Formula, Space group, Functional, Result, measured
InAgSiSe₄, I-4, HSE06, computed smallest direct gap 2.26 eV; computed Eg^SOC 2.25 eV, -
Gd₂CuS₂O₁₄Te₂, P-1, HSE06, computed smallest direct gap 4.39 eV; computed Eg^SOC 4.36 eV, -
Ag₃Li₃P₂S₈, P1, HSE06, computed smallest direct gap 3.31 eV; computed Eg^SOC 3.30 eV, -
Mn₂AgLiCl₆, R3, HSE06, computed smallest direct gap 4.94 eV, -
PbTlPSe₄, Pna2₁, HSE06, computed smallest direct gap 1.82 eV; computed Eg^SOC 1.68 eV; computed minimum direct band gap with spin-orbit coupling 1.68 eV, -
PuSr₂CsCl₈, Pmmm, r2SCAN+rVV10, computed smallest direct gap 0.97 eV; computed Eg^SOC 0.84 eV, -
FeAs₄F₁₈, P2₁/c, HSE06, computed smallest direct gap 4.10 eV, -
OsBa₃NaO₆, R-3c, r²SCAN, computed smallest direct gap 1.57 eV; computed Eg^SOC 1.21 eV, -
MoLa₂O₆, I4₁/acd, GW (G₀W₀@r2SCAN), computed smallest direct gap 4.89 eV; spectral weight of the quasiparticle peak at the VBM 0.76; Z_CBM 0.79; computed Eg^SOC 4.76 eV; computed minimum direct band gap with spin-orbit coupling 4.88 eV, "optical gap 3.65 eV (at an unstated temperature, by reflection spectroscopy, on a powder)"
KCo₃FeP₃O₁₂, Pnnm, HSE06, computed smallest direct gap 3.19 eV, -
(NH₄)₂CuCl₄·2H₂O, P4₂/mnm, r2SCAN+rVV10, computed smallest direct gap 1.37 eV, -
Cu₂AgF₅, P2₁/m, r2SCAN+U, computed smallest direct gap 2.26 eV, -